formula & symmetry & functional & remark & result & measured \\
\hline
tetragonal FeNiPd & I4mm, no. 107 & DFT-r2SCAN & - & E above hull 70 meV/atom; atomization energy per atom 4.54 eV per atom; density of states at the Fermi level 0.65 per eV per atom; unrenormalised electronic heat capacity coefficient 4.56 mJ/(mol K²); density ρ 9.70 g/cm3 & - \\
tetragonal MnFe4SiB2 & I4/mcm, no. 140 & DFT-r2SCAN & - & Cv(50 K) 14.4 J/(mol K); Cv(100 K) 62.4 J/(mol K); Cv(200 K) 129.6 J/(mol K); Cv(298 K) 160.8 J/(mol K); Cv(600 K) 188.0 J/(mol K); Cv(1000 K) 195.2 J/(mol K) & - \\
orthorhombic SrB2S4 & Cccm, no. 66 & DFT-r2SCAN & - & lattice vibrational entropy at 50 K 12.6 J/(mol K); lattice vibrational entropy at 100 K 42.7 J/(mol K); lattice vibrational entropy at 200 K 102.9 J/(mol K); lattice vibrational entropy at 298 K 151.9 J/(mol K); lattice vibrational entropy at 600 K 256.9 J/(mol K); lattice vibrational entropy at 1000 K 341.6 J/(mol K) & - \\
rutile OsO2 & - & DFT-r2SCAN & - & E above hull 0.0 meV/atom; atomization energy per atom 5.65 eV per atom; density of states at the Fermi level 0.35 per eV per atom; unrenormalised electronic heat capacity coefficient 2.49 mJ/(mol K²); density ρ 11.59 g/cm3; E_form (SOC) -1.076 eV per atom & cohesive energy 5.47 eV per atom (heats of formation), Sommerfeld coefficient 6.09 mJ/(mol K²) (roughly, from the heat capacity), density 11.4 g/cm³ (rutile), formation enthalpy -294.6 kJ/mol (tetragonal, 298 K) \\
cubic La3Pt3Sb4 & I-43d, no. 220 & r2SCAN+rVV10 & - & E above hull 34 meV/atom; atomization energy per atom 5.41 eV per atom; density of states at the Fermi level 0.79 per eV per atom; unrenormalised electronic heat capacity coefficient 18.6 mJ/(mol K²); density ρ 9.88 g/cm3; E_form (SOC) -1.180 eV per atom & - \\
triclinic CoV3O8 & P1, no. 1 & r2SCAN+U & - & lattice vibrational entropy at 50 K 8 J/(mol K); lattice vibrational entropy at 100 K 42 J/(mol K); lattice vibrational entropy at 200 K 130 J/(mol K); lattice vibrational entropy at 298 K 208 J/(mol K); lattice vibrational entropy at 600 K 382 J/(mol K); lattice vibrational entropy at 1000 K 526 J/(mol K) & - \\
hexagonal MnMoP2 & P63/mmc, no. 194 & PBEsol+DMFT & - & γel 33.940 mJ/(mol K²) & - \\
pyrite-type PdN2 & - & DFT-r2SCAN & - & Cv(50 K) 9.3 J/(mol K); Cv(100 K) 24.9 J/(mol K); Cv(200 K) 45.9 J/(mol K); Cv(298 K) 55.5 J/(mol K); Cv(600 K) 66.6 J/(mol K); Cv(1000 K) 71.1 J/(mol K) & - \\
monoclinic Pd2InF8 & C2/m, no. 12 & r2SCAN+rVV10 & - & E above hull 85 meV/atom; atomization energy per atom 3.58 eV per atom; density of states at the Fermi level 0.11 per eV per atom; unrenormalised electronic heat capacity coefficient 2.8 mJ/(mol K²); density ρ 5.46 g/cm3 & - \\
amorphous silicon barium yttrium oxynitride (Ba/(Si+Ba+Y) = 0.21, Y/(Si+Ba+Y) = 0.06, N/(N+O) = 0.6) & - & r2SCAN+rVV10 & a learned potential made the glass & S_vib(300 K) 1.88 k_B per atom; phonon zero-point energy 94.5 meV/atom & - \\
cubic Ca2AgSi & Fm-3m, no. 225 & DFT-r2SCAN & - & wavenumber of the lowest-lying optical phonon at the Brillouin zone centre (negative if imaginary) 78.22 cm⁻¹; mean linear thermal expansivity at 300 K 16.82 10⁻⁶/K; Grüneisen γ(300 K) 1.470; constant-pressure heat capacity (Cp) at 300 K 98.36 J/(mol K); S_298.15 156.40 J/(mol K) & - \\
orthorhombic CaPdP2O7 & Imma, no. 74 & DFT-r2SCAN & - & Cv(50 K) 29 J/(mol K); Cv(100 K) 75 J/(mol K); Cv(200 K) 140 J/(mol K); Cv(298 K) 180 J/(mol K); Cv(600 K) 238 J/(mol K); Cv(1000 K) 260 J/(mol K) & - \\
monoclinic VNiPd & C2/m, no. 12 & DFT-r2SCAN & - & E above hull 50 meV/atom; atomization energy per atom 4.70 eV per atom; density of states at the Fermi level 0.70 per eV per atom; unrenormalised electronic heat capacity coefficient 4.98 mJ/(mol K²); density ρ 9.37 g/cm3 & - \\
monoclinic NiV2S4 & C2/m, no. 12 & DFT-r2SCAN & - & E above hull 10 meV/atom; atomization energy per atom 4.71 eV per atom; density of states at the Fermi level 0.22 per eV per atom; unrenormalised electronic heat capacity coefficient 3.57 mJ/(mol K²); density ρ 4.26 g/cm3 & - \\
cubic Fe & Fm-3m, no. 225 & DFT-r2SCAN & doubtful & mean linear thermal expansivity at 300 K 9.241 10⁻⁶/K; Grüneisen γ(300 K) 2.183; constant-pressure heat capacity (Cp) at 300 K 24.36 J/(mol K); S_298.15 26.69 J/(mol K) & Fe (Im-3m): standard entropy 27.3 J/(mol K) (298.15 K, evaluated compilation); Fe (bcc, Im-3m): Grüneisen parameter 1.6 (298 K, from expansion, compressibility and heat capacity); Fe (cubic): linear thermal expansion coefficient 12 10⁻⁶/K (298 K); Fe (α, Im-3m): heat capacity 25.1 J/(mol K) (298.2 K) \\
monoclinic VCr4Ga & C2/m, no. 12 & DFT-r2SCAN & - & E above hull 39 meV/atom; atomization energy per atom 3.64 eV per atom; density of states at the Fermi level 0.43 per eV per atom; unrenormalised electronic heat capacity coefficient 6.06 mJ/(mol K²); density ρ 6.79 g/cm3 & - \\